HfO6Si2 (C2/c, monoclinic); the RPA on formation and cohesion (on r²SCAN's orbitals); RPA-calculated E_form -3.26 eV/atom; RPA cohesive energy 6.60 eV/atom
CoCuInZr (F-43m, cubic); r2SCAN; average net Bader charge per Zr atom 1.42 e; average net Bader charge per Co atom -0.69 e; average net Bader charge per Cu atom -0.65 e; average net Bader charge per In atom -0.08 e
rock-salt barium monoxide (Fm-3m, cubic); PET-OMAD, harmonic, on a structure that the potential relaxed and DFT didn't (remark: without LO-TO splitting); highest-frequency Γ mode without LO–TO splitting 88 cm-1; vs measured: highest zone-centre phonon = 146 cm⁻¹ (infrared TO mode)
Ge3SnTe4 (Pmmm, orthorhombic); r²SCAN+rVV10; B0 51 GPa; vs measured: Ge3SnTe4 (alloy, R3m): bulk modulus = 34 GPa (resonant ultrasound spectroscopy at room temperature)